First-principles data

Task: estimate the r2SCAN result for hexagonal GeHf6Sb2 (P-62m).
Answer: energy above hull (E_hull) 0.0 meV per atom, cohesive energy (E_coh) 5.84 eV atom⁻¹, N(EF) 0.30 per eV per atom, unenhanced Sommerfeld coefficient γ 6.30 mJ/(mol K²), calculated density 12.2 g/cm³ and formation energy per atom including spin-orbit coupling -0.609 eV atom⁻¹

Q: What does r2SCAN+rVV10 give for orthorhombic Ba2GeS4 (Pnma)?
A: The constant-volume heat capacity at 50 K is 65.8 J/(mol K), the constant-volume heat capacity at 100 K is 112.0 J/(mol K), the constant-volume heat capacity at 200 K is 148.4 J/(mol K), the constant-volume heat capacity at 298 K is 161.0 J/(mol K), the constant-volume heat capacity at 600 K is 170.8 J/(mol K) and the constant-volume heat capacity at 1000 K is 172.9 J/(mol K).

Task: estimate the PBEsol+DMFT result for rhombohedral MoN3TaW (R3).
Answer: electronic heat capacity coefficient 7.638 mJ/(mol K²)

In experiments on Ga3Lu (Pm-3m), the Sommerfeld coefficient is 8.52 mJ/(mol K²) (below 8 K, from the heat capacity, on a single crystal).
Q: What does r2SCAN give for L12 Ga3Lu?
A: The energy above hull (E_hull) is 0.0 meV per atom, the cohesive energy (E_coh) is 3.71 eV atom⁻¹, the N(EF) is 0.41 per eV per atom, the unenhanced Sommerfeld coefficient γ is 3.88 mJ/(mol K²) and the calculated density is 8.84 g/cm³.

Task: estimate the r2SCAN result for rhombohedral Cu2FS (R-3m).
Answer: energy above hull (E_hull) 144 meV per atom, cohesive energy (E_coh) 3.62 eV atom⁻¹, N(EF) 0.62 per eV per atom, unenhanced Sommerfeld coefficient γ 5.84 mJ/(mol K²) and calculated density 4.51 g/cm³

Q: What does PBEsol+DMFT give for a (100)-oriented film of AgPd2Ti2 (about 15 Å thick (on the ordered crystal's own axes), with Ni for the outermost Pd)?
A: The electronic heat capacity coefficient is 19.850 mJ/(mol K²).

Q: What does PET-OMAD-S (machine-learned potential) give for trigonal AlGaSb2 (P3m1)?
A: The S_298.15 is 146.80 J/(mol K).

Q: What does r2SCAN give for tetragonal Ir3Sc2Y (P4/mmm)?
A: The energy above hull (E_hull) is 24 meV per atom, the cohesive energy (E_coh) is 6.60 eV atom⁻¹, the N(EF) is 0.29 per eV per atom, the unenhanced Sommerfeld coefficient γ is 4.08 mJ/(mol K²), the calculated density is 11.85 g/cm³ and the formation energy per atom including spin-orbit coupling is -0.991 eV atom⁻¹.

Task: estimate the PBEsol+DMFT result for a (110)-oriented orthorhombic Al2B2Fe3 surface (Cmmm) (5.7 Å film).
Answer: electronic heat capacity coefficient 66.080 mJ/(mol K²)

Task: estimate the r2SCAN+rVV10 result for amorphous Al54Ca30Si16 oxynitride with 38% N (remark: a learned potential made the glass).
Answer: vibrational entropy S_vib at 300 K 1.82 k_B per atom and vibrational zero-point energy 86.2 meV per atom

Q: What does PBEsol+DMFT give for hexagonal InPd6Sb (P-6m2)?
A: The electronic heat capacity coefficient is 6.816 mJ/(mol K²).

Q: What does r2SCAN give for tetragonal NbTiWZn (P4mm)?
A: The energy above hull (E_hull) is 68 meV per atom, the cohesive energy (E_coh) is 5.23 eV atom⁻¹, the N(EF) is 0.87 per eV per atom, the unenhanced Sommerfeld coefficient γ is 8.24 mJ/(mol K²), the calculated density is 10.05 g/cm³ and the formation energy per atom including spin-orbit coupling is -0.084 eV atom⁻¹.

Task: estimate the PBEsol+DMFT result for orthorhombic IrNiW2 (Pmm2) (+3% uniaxial strain along [100]).
Answer: electronic heat capacity coefficient 6.708 mJ/(mol K²)

Q: What does r2SCAN give for hexagonal Ga6ScY (P-6m2)?
A: The energy above hull (E_hull) is 44 meV per atom, the cohesive energy (E_coh) is 3.65 eV atom⁻¹, the N(EF) is 0.28 per eV per atom, the unenhanced Sommerfeld coefficient γ is 5.28 mJ/(mol K²) and the calculated density is 6.29 g/cm³.

Q: What does r2SCAN+rVV10 give for rhombohedral MnSSe (R3m)?
A: The constant-volume heat capacity at 50 K is 14.7 J/(mol K), the constant-volume heat capacity at 100 K is 38.7 J/(mol K), the constant-volume heat capacity at 200 K is 61.2 J/(mol K), the constant-volume heat capacity at 298 K is 68.1 J/(mol K), the constant-volume heat capacity at 600 K is 73.2 J/(mol K) and the constant-volume heat capacity at 1000 K is 74.1 J/(mol K).

Q: What does r2SCAN+rVV10 give for monoclinic Br2Cl3NSm4 (C2/m)?
A: The energy above hull (E_hull) is 3 meV per atom, the N(EF) is 0.04 per eV per atom, the unenhanced Sommerfeld coefficient γ is 1.0 mJ/(mol K²) and the calculated density is 5.94 g/cm³.

Q: What does r2SCAN give for tetragonal CoZn8 (I4/mmm)?
A: The energy above hull (E_hull) is 79 meV per atom, the cohesive energy (E_coh) is 1.81 eV atom⁻¹, the N(EF) is 0.24 per eV per atom, the unenhanced Sommerfeld coefficient γ is 5.04 mJ/(mol K²) and the calculated density is 8.00 g/cm³.

Task: estimate the r2SCAN+rVV10 result for monoclinic CrMo2Te6 (C2/m).
Answer: energy above hull (E_hull) 37 meV per atom, cohesive energy (E_coh) 3.71 eV atom⁻¹, N(EF) 0.31 per eV per atom, unenhanced Sommerfeld coefficient γ 6.57 mJ/(mol K²), calculated density 7.28 g/cm³ and formation energy per atom including spin-orbit coupling -0.292 eV atom⁻¹

Task: estimate the r2SCAN+rVV10 result for amorphous Ge28Si24As8Se40 (remark: a learned potential made the glass).
Answer: vibrational entropy S_vib at 300 K 4.11 k_B per atom and vibrational zero-point energy 36.2 meV per atom

Task: estimate the PBEsol+DMFT result for monoclinic CrMn2Ta2V (C2/m).
Answer: electronic heat capacity coefficient 31.824 mJ/(mol K²)

Task: estimate the r2SCAN+rVV10 result for cubic PSr4 (Pm-3m).
Answer: energy above hull (E_hull) 100 meV per atom, cohesive energy (E_coh) 2.81 eV atom⁻¹, N(EF) 0.61 per eV per atom, unenhanced Sommerfeld coefficient γ 7.15 mJ/(mol K²) and calculated density 2.82 g/cm³

Q: What does PBEsol+DMFT give for MoPt (Pmma) (+2.4% shear strain between [010] and [001])?
A: The electronic heat capacity coefficient is 3.788 mJ/(mol K²).

Q: What does r2SCAN+U give for rhombohedral Co10Ge3O16 (R-3m)?
A: The constant-volume heat capacity at 50 K is 58 J/(mol K), the constant-volume heat capacity at 100 K is 212 J/(mol K), the constant-volume heat capacity at 200 K is 444 J/(mol K), the constant-volume heat capacity at 298 K is 563 J/(mol K), the constant-volume heat capacity at 600 K is 676 J/(mol K) and the constant-volume heat capacity at 1000 K is 705 J/(mol K).

Task: estimate the r2SCAN+rVV10 result for monoclinic GeSe2Sr (C2/c).
Answer: constant-volume heat capacity at 50 K 46.0 J/(mol K), constant-volume heat capacity at 100 K 77.2 J/(mol K), constant-volume heat capacity at 200 K 93.2 J/(mol K), constant-volume heat capacity at 298 K 96.8 J/(mol K), constant-volume heat capacity at 600 K 98.8 J/(mol K) and constant-volume heat capacity at 1000 K 99.6 J/(mol K)

Q: What does PBEsol+DMFT give for LaRu2SiAs (I4mm)?
A: The electronic heat capacity coefficient is 5.000 mJ/(mol K²).

Q: What does r2SCAN+rVV10, harmonic, at constant volume give for monoclinic Mg6SSe5 (C2/m)?
A: The molar heat capacity at constant volume at 298 K (harmonic, r²SCAN) is 280 J/(mol K).

Task: estimate the r2SCAN result for orthorhombic GaGeSc (Cmcm).
Answer: energy above hull (E_hull) 68 meV per atom, cohesive energy (E_coh) 4.14 eV atom⁻¹, N(EF) 0.51 per eV per atom, unenhanced Sommerfeld coefficient γ 3.57 mJ/(mol K²) and calculated density 5.70 g/cm³

Task: estimate the r2SCAN, harmonic result for trigonal Co3Ge2Mn (P-3m1).
Answer: r2SCAN ratio of the top to the bottom of the first phonon gap (1 if gapless) 1, zero-point energy (r2SCAN) 37.5 meV per atom, DFT (r2SCAN) vibrational entropy at T = 298 K 168.0 J/(mol K) and CV per unit volume at 298 K (r²SCAN, harmonic) 3.251 MJ/(m³·K)

Q: What does r2SCAN give for Cr4GeS8 (F-43m)?
A: The entropy of lattice vibrations at 50 K is 17 J/(mol K), the entropy of lattice vibrations at 100 K is 74 J/(mol K), the entropy of lattice vibrations at 200 K is 207 J/(mol K), the entropy of lattice vibrations at 298 K is 313 J/(mol K), the entropy of lattice vibrations at 600 K is 524 J/(mol K) and the entropy of lattice vibrations at 1000 K is 686 J/(mol K).

Q: What does r2SCAN give for tetragonal Bi3Pd4 (I4/mmm)?
A: The energy above hull (E_hull) is 85 meV per atom, the cohesive energy (E_coh) is 3.52 eV atom⁻¹, the N(EF) is 0.28 per eV per atom, the unenhanced Sommerfeld coefficient γ is 4.62 mJ/(mol K²), the calculated density is 12.4 g/cm³ and the formation energy per atom including spin-orbit coupling is -0.127 eV atom⁻¹.

Q: What does r2SCAN give for PuAgCd (P-6m2)?
A: The energy above hull (E_hull) is 0.0 meV per atom, the cohesive energy (E_coh) is 2.62 eV atom⁻¹, the N(EF) is 1.07 per eV per atom, the unenhanced Sommerfeld coefficient γ is 7.56 mJ/(mol K²), the calculated density is 11.49 g/cm³ and the formation energy per atom including spin-orbit coupling is -0.193 eV atom⁻¹.

Task: estimate the r2SCAN result for triclinic AsBaMn2N2 (P-1).
Answer: energy above hull (E_hull) 187 meV per atom, cohesive energy (E_coh) 4.13 eV atom⁻¹, N(EF) 0.10 per eV per atom, unenhanced Sommerfeld coefficient γ 1.32 mJ/(mol K²) and calculated density 4.95 g/cm³